{"formula": "YNi2B2C (yttrium nickel borocarbide)", "sg": "I4/mmm, no. 139", "xc": "r²SCAN", "B–C nearest-neighbor distance [Å]": 1.49, "Ni–B nearest-neighbor distance [Å]": 2.08, "Y–C nearest-neighbor distance [Å]": 2.49}
{"formula": "CuAu-type In0.5Ga0.5As", "case": "Be_{Ga}-Zn_{Ga} pair, ordered alloy phase", "xc": "r²SCAN", "pair binding energy (Be_{Ga}⁻ + Zn_{Ga}⁻ -> (Be_{Ga}–Zn_{Ga})²⁻, energy released on pairing) [eV]": -0.26}
{"formula": "MgIn2Br3Cl", "sg": "Immm, no. 71", "xc": "r²SCAN+rVV10 shifted to the HSE06 gap", "direct absorption onset at α = 1 μm⁻¹ [eV]": 3.29, "theoretical optical absorption onset relative to Eg [eV]": 0.00, "direct absorption onset at α = 10 μm⁻¹ [eV]": 4.09, "absorption coefficient at 589 nm from direct transitions [per μm]": 0.00, "limiting efficiency of a 0.5-micrometre-thick solar cell based on the direct absorption spectrum [%]": 2.3}
{"formula": "Ca2Cu3Ga4", "sg": "Fmmm, no. 69", "xc": "r²SCAN", "Cu 3d PDOS per atom integrated over occupied states": 9.7, "normalized first moment of the occupied Cu 3d projected density of states about EF [eV]": -3.37, "Ga 4s PDOS per atom integrated over occupied states": 1.4, "normalized first moment of the occupied Ga 4s projected density of states about EF [eV]": -6.07, "Ga 4p PDOS per atom integrated over occupied states": 2.5, "normalized first moment of the occupied Ga 4p projected density of states about EF [eV]": -2.98}
{"formula": "CaH2(100)/InGaN2(110) [wurtzite (10-10)] junction", "xc": "r²SCAN+rVV10 with HSE06 band edges", "valence-band edge of the film above that of the substrate [eV]": -1.00, "conduction-band edge of the film above that of the substrate [eV]": 1.54}
{"formula": "LiNb3O8 (lithium triniobate)", "sg": "Cmcm, no. 63", "case": "C_{O} defect, 4c site (0, 0.79, 0.25)", "xc": "HSE06", "(4+/3+) defect level above the top of the valence band [eV]": 2.71, "(4+/3+) defect level below the bottom of the conduction band [eV]": 1.43}
{"formula": "TlSe-type thallium indium ditelluride", "sg": "I4/mcm, no. 140", "xc": "PET-OMat-S (machine-learned potential)", "volume per atom [Å³ per atom]": 34.9, "lab value": "volume 32.28 Å³/atom (diffraction)"}
{"formula": "Na2MnGeO4", "sg": "Pc, no. 7", "xc": "r²SCAN+U", "elastic stiffness C11 [GPa]": 98.8, "elastic stiffness C12 [GPa]": 46.1, "elastic stiffness C13 [GPa]": 58.9, "elastic stiffness C22 [GPa]": 109, "elastic stiffness C23 [GPa]": 70.3, "elastic stiffness C33 [GPa]": 108}
{"formula": "CsKPdCl4", "sg": "Pmmm, no. 47", "xc": "TM", "formation energy [eV/atom]": -1.49}
{"formula": "Li4TaNb3O12", "sg": "R3", "case": "electrons", "xc": "r²SCAN + SOC", "highest power factor normalised by the relaxation time at 300 K [×10¹⁰ W/(m K² s)]": 25, "highest power factor normalised by the relaxation time at 600 K [×10¹⁰ W/(m K² s)]": 38, "highest power factor normalised by the relaxation time at 900 K [×10¹⁰ W/(m K² s)]": 40}
{"formula": "Al2Se3", "sg": "Cc", "case": "As on Se's site, site 4a at 0.16 0.08 0.38, in the growth that favours it most", "xc": "r²SCAN+rVV10 with HSE06 band edges", "defect formation energy E^f for a mid-gap Fermi level [eV]": 0.65}
{"formula": "Ba2NbWO6", "sg": "Fm-3m", "xc": "r²SCAN+U", "largest spin magnetic moment in an atom-centered sphere [μB]": 1.33}
{"formula": "GaN covered by a-Zn0.9Al0.1O1.05", "xc": "r²SCAN with hybrid band edges", "remark": "a learned potential made the glass", "hole injection barrier [eV]": 0.625}
{"formula": "Co3Cu2NiAl6", "sg": "Pm", "xc": "MACE-MPA-0 (machine-learned potential)", "volume per atom [Å³ per atom]": 12.1}
{"formula": "MgAgSn2", "sg": "P4/mmm, no. 123", "xc": "r²SCAN", "ρλ product along the least favorable axis [×10⁻¹⁶ Ω m²]": 11.4}
{"formula": "Sr2FePtO6", "sg": "P21/c", "xc": "r²SCAN+U", "Bader volume averaged over Sr sites [Å3]": 15.5, "Bader volume averaged over Fe sites [Å3]": 7.2, "Bader volume averaged over Pt sites [Å3]": 11.4, "Bader volume averaged over O sites [Å3]": 12.1}
{"formula": "Fe4Al9", "sg": "I4/mmm, no. 139", "xc": "r²SCAN", "highest magnetic moment on any atom [μB]": 1.01, "saturation magnetization [T]": 0.00, "absolute value of the spin polarization at EF [%]": 0.00, "E(lowest non-FM order) − E(FM) [meV per magnetic atom]": -19}
{"formula": "CuVO4", "sg": "Imma, no. 74", "case": "v_{O}⁰ defect, Wyckoff position 8i (0.24, 0.25, 0.58), O-rich limit", "xc": "r²SCAN+rVV10", "formation energy of the unrelaxed defect [eV]": 3.24, "net moment change [μB]": 2}
{"formula": "Zr4Ir2N", "sg": "Fd-3m", "xc": "r²SCAN", "elastic stiffness C11 [GPa]": 327, "elastic stiffness C12 [GPa]": 130, "elastic stiffness C44 [GPa]": 68.5}
{"formula": "BaSrCdBiAs", "sg": "Cmc21, no. 36", "xc": "r²SCAN+rVV10", "bulk modulus B0 [GPa]": 37}
{"formula": "Zr2OS3", "sg": "C2/m, no. 12", "xc": "r²SCAN", "O-site Vzz [×10²¹ V/m²]": 1.84, "quadrupole asymmetry parameter for oxygen": 0.59, "magnitude of the O quadrupole coupling constant [MHz]": 1.14, "highest O NQR frequency [MHz]": 0.322}
{"formula": "W3PN2", "sg": "P-62c, no. 190", "xc": "SevenNet-l3i5 (machine-learned potential)", "formation energy [eV/atom]": -0.06}
{"formula": "ordered Sn0.25Ge1.75C", "sg": "P3m1, no. 156", "xc": "r²SCAN", "volume per atom [Å³ per atom]": 16.0}
{"formula": "MgGaAlGe", "sg": "Pm, no. 6", "xc": "r²SCAN", "ρλ product along the least favorable axis [×10⁻¹⁶ Ω m²]": 22.6}